Simulation summary

When ordered RbNa0.5Li0.5Te (P-4m2) is calculated with evGW0@r2SCAN, the calculated widest gap near the Fermi level is 3.618 eV and the calculated gap between filled and empty levels is 3.618 eV.
When a neutral N interstitial in In2GaAl3N6 (Pm) (24-atom cell) is calculated with B3PW91, the calculated widest gap near the Fermi level is 2.091 eV, the calculated gap between filled and empty levels is 2.091 eV, the net spin moment of the cell is 1 μB and the largest spin moment on one atom is 0.488 μB.
We ran LDA on Ga substituting for Tl in LiTlSe2 (I-42d) (1 in 8) and found that its calculated widest gap near the Fermi level is 0.833 eV and its calculated gap between filled and empty levels is 0.833 eV.
We ran r2SCAN0 on selenium on the tellurium site (SeTe) in Zn3BeTe4 (P-43m) (1 in 16) and found that its calculated widest gap near the Fermi level is 3.546 eV and its calculated gap between filled and empty levels is 3.546 eV.
We ran M08-SO on Sn substituting for P (site 2 of 2) in Al7P4As3 (C2) (1 in 8) (remark: doubtful: a hybrid seldom loses a moment, so this one has probably kept a false state from its start) and found that its calculated widest gap near the Fermi level is 1.331 eV, its calculated gap between filled and empty levels is 0.000 eV, its net spin moment of the cell is 0.000 μB and its largest spin moment on one atom is 0.005 μB.
In experiments on MnAgO2 (C2/m), the band gap is 1.43 eV (powder, indirect optical transition). When MnAgO2 (C2/m) is calculated with HSE06 (remark: not the ground state), the calculated widest gap near the Fermi level is 1.786 eV, the calculated gap between filled and empty levels is 1.786 eV and the largest spin moment on one atom is 3.527 μB.
We ran r2SCAN on arsenic on the selenium site (AsSe) in SnAuScS2Se (Cmcm) (1 in 6) and found that its calculated widest gap near the Fermi level is 0.246 eV and its calculated gap between filled and empty levels is 0.000 eV.
As measured, undoped Ga2O3 (α, corundum, R-3c) has a band gap of 5.1 eV. When hafnium on the gallium site (HfGa) in alpha-gallium sesquioxide (R-3c) (3.57% Hf) is calculated with r2SCAN, the calculated widest gap near the Fermi level is 3.433 eV and the calculated gap between filled and empty levels is 0.000 eV.
We ran HSE06 on S substituting for Sb (next to 3 Ga and 1 In) in InGa3PSb3 (Amm2) (1 in 12) and found that its calculated widest gap near the Fermi level is 0.329 eV and its calculated gap between filled and empty levels is 0.000 eV.
We ran DD-r2SCANH on ZrP2O7 (Pnnm) and found that its calculated widest gap near the Fermi level is 8.553 eV and its calculated gap between filled and empty levels is 8.553 eV.
Experimentally, undoped Bi2MgO6 (trirutile, P42/mnm) has a band gap of 1.61 eV. We ran HSE06 on fluorine on the oxygen site (FO) (site 1 of 2) in trirutile Bi2MgO6 (1 in 24) and found that its calculated widest gap near the Fermi level is 0.635 eV and its calculated gap between filled and empty levels is 0.000 eV.
When BiMgO3 (R3) is calculated with HSE06, the calculated widest gap near the Fermi level is 1.980 eV and the calculated gap between filled and empty levels is 1.980 eV.
We ran PBEsol on Nb substituting for Al in WAlO4 (C2/m) (1 in 8) (remark: doubtful: the cells may differ in a second way, such as a distortion that only some of them made, so their differences needn't come from the stated change) and found that its calculated widest gap near the Fermi level is 0.950 eV and its calculated gap between filled and empty levels is 0.000 eV.
When a neutral mercury interstitial (Hg_i) in Hg3Cd3SeTe5 (P3m1) (36-atom cell) is calculated with HSE06, the calculated widest gap near the Fermi level is 0.452 eV and the calculated gap between filled and empty levels is 0.452 eV.
In the lab, undoped Si3N4 (amorphous) shows a band gap of 5.0 eV (approximate value). We ran HSE06 on Nb substituting for Si in β-Si3N4 (P63/m) (1 in 18) and found that its calculated widest gap near the Fermi level is 2.055 eV, its calculated gap between filled and empty levels is 1.946 eV, its net spin moment of the cell is 1 μB and its largest spin moment on one atom is 0.703 μB.
We ran BLYP+D3 on Lu substituting for Ba in BaZnP2O7 (P-1) (1 in 4) and found that its calculated widest gap near the Fermi level is 2.948 eV and its calculated gap between filled and empty levels is 0.306 eV.
When Y2CaO4 (Cmcm) is calculated with SOGGA, the calculated widest gap near the Fermi level is 3.083 eV and the calculated gap between filled and empty levels is 3.083 eV.
When potassium iododichloride (KICl2) (C2/c) is calculated with WC, the calculated widest gap near the Fermi level is 2.175 eV and the calculated gap between filled and empty levels is 2.175 eV.
When ordered In0.5Al0.5P0.5Sb0.5 (Cc) is calculated with WC, the calculated widest gap near the Fermi level is 0.959 eV and the calculated gap between filled and empty levels is 0.959 eV.
We ran GW (G0W0@r2SCAN) on tin on the indium site (SnIn) in InPbCsCl6 (P312) (25% Sn) (remark: doubtful) and found that its calculated widest gap near the Fermi level is 2.326 eV.
We ran GAM on sulfur on the chlorine site (SCl) in ordered Ba2AsCl0.5I0.5 (P2/m) (1 in 4) and found that its calculated widest gap near the Fermi level is 0.916 eV and its calculated gap between filled and empty levels is 0.135 eV.
When a neutral vacant oxygen site (VO) (site 1 of 4) in monazite-type calcium selenate (24-atom cell) is calculated with mTASK, the calculated widest gap near the Fermi level is 5.195 eV and the calculated gap between filled and empty levels is 5.195 eV.
We ran HISS on a neutral vacant selenium site (VSe) in ordered Cd0.5Zn0.5S0.75Se0.25 (Amm2) (32-atom cell) and found that its calculated widest gap near the Fermi level is 2.365 eV and its calculated gap between filled and empty levels is 2.365 eV.
As measured, undoped C (diamond II, Fd-3m) has a band gap of 5.47 eV. We ran r2SCAN+rVV10 on a substitutional antimony dopant (SbC) in diamond (carbon) (1 in 32) and found that its calculated widest gap near the Fermi level is 3.647 eV and its calculated gap between filled and empty levels is 0.000 eV.
When a neutral oxygen interstitial (O_i) in CdSr2O3 (Immm) (30-atom cell) is calculated with SOGGA, the calculated widest gap near the Fermi level is 1.837 eV and the calculated gap between filled and empty levels is 1.837 eV.
When chromium on the molybdenum site (CrMo) in Mo2BaK2O8 (R-3m) (1 in 4) is calculated with HSE06, the calculated widest gap near the Fermi level is 4.503 eV and the calculated gap between filled and empty levels is 4.503 eV.
When undoped CuLa2SbS5 (Ima2) is measured, the band gap is 2.06 eV. We ran HSEsol on bismuth on the antimony site (BiSb) in CuLa2SbS5 (Ima2) (1 in 4) and found that its calculated widest gap near the Fermi level is 2.268 eV and its calculated gap between filled and empty levels is 2.268 eV.
When Al2GeSiO7 (Cc) is calculated with HSE06, the calculated widest gap near the Fermi level is 6.297 eV and the calculated gap between filled and empty levels is 6.297 eV.
We ran r2SCANh on SrBPO5 (P31) and found that its calculated widest gap near the Fermi level is 7.250 eV and its calculated gap between filled and empty levels is 7.250 eV.
We ran HSE06 on a neutral S-on-Ge antisite (site 7 of 7) in Ge7S2SeTe4 (Cm) (42-atom cell) and found that its calculated widest gap near the Fermi level is 0.294 eV and its calculated gap between filled and empty levels is 0.000 eV.
When Ba6S5Te (C2/m) is calculated with HSE06, the calculated widest gap near the Fermi level is 2.816 eV and the calculated gap between filled and empty levels is 2.816 eV.
When indium on the germanium site (InGe) in ordered Ge1.5Si1.5N4 (R3) (1 in 6) is calculated with PBEsol, the calculated widest gap near the Fermi level is 2.662 eV and the calculated gap between filled and empty levels is 0.000 eV.